Calculated properties

| Formula | Space group | experiment | Theory | Remark | Formation energy [eV per atom] |
|---|---|---|---|---|---|
| NaAsS$_{2}$ | P2$_{1}$/c, monoclinic | - | PBE | - | -0.61 |
| EuRhCu$_{4}$ | P-6m2, hexagonal | - | r²SCAN | - | -0.18 |
| MnVF$_{4}$ | P2$_{1}$/c, monoclinic | - | r²SCAN+U | - | -2.97 |
| LiY$_{2}$Ir$_{3}$ | P6$_{3}$/mmc, hexagonal | - | r²SCAN | - | -0.68 |
| CaMn$_{4}$Fe$_{3}$O$_{12}$ | Im-3, cubic | - | r²SCAN+U | - | -1.91 |
| LuHf$_{2}$B$_{6}$ | R-3m, rhombohedral | - | PBEsol | - | -0.99 |
| Ni$_{3}$Si | Pm-3m, cubic | formation enthalpy = -149.1 kJ/mol (298 K) | PBE | - | -0.47 |
| CaPdBN | P4/nmm, tetragonal | - | r²SCAN | - | -1.04 |
| BiTh$_{2}$N$_{2}$ | I4/mmm, tetragonal | - | r²SCAN | - | -1.73 |
| RbLiFeTe2 | I-4m2 | - | r²SCAN | - | -0.81 |
| B2 ScIr | Pm-3m, cubic | formation enthalpy = -179.4 kJ/mol (powder, direct synthesis calorimetry) | PBEsol | - | -1.02 |
| LaAu$_{2}$Si$_{2}$ | I4/mmm, tetragonal | - | r²SCAN | - | -0.69 |
| AgCuIn$_{2}$ | P3m1, trigonal | - | SevenNet-0 (machine-learned potential) | - | 0.11 |
| CrSeI | F-43m | - | r²SCAN | - | -0.74 |
| Cs2Pb2O3 | Pmmn | - | r²SCAN+rVV10 | - | -1.43 |
| CdSnI4 | Pmma | - | optB86b-vdW | - | -0.50 |
| Ca$_{3}$Ru$_{2}$Ga$_{2}$Si$_{4}$ | Immm, orthorhombic | - | r²SCAN | - | -0.64 |
| Rb$_{2}$Y$_{8}$Se$_{9}$ | R-3m, rhombohedral | - | r²SCAN | - | -1.89 |
| β-Ge$_{3}$N$_{4}$ | - | Ge3N4 (phase not stated): formation enthalpy = -65.3 kJ/mol, or -0.0967 eV/atom (298 K) | LDA | doubtful | -0.33 |
| Pt2IrO6 | C2/m | - | r²SCAN | - | -0.69 |
| Cs$_{2}$NaSbF$_{6}$ | Fm-3m, cubic | - | r²SCAN+rVV10 | - | -2.85 |
| Cs2GdYCl6 | Fm-3m | - | r²SCAN | - | -2.25 |
| Sc3Ni3Ga3H2 | P-62m | - | r²SCAN | - | -0.67 |
| LuPtP | P-6m2, hexagonal | - | r²SCAN | - | -1.42 |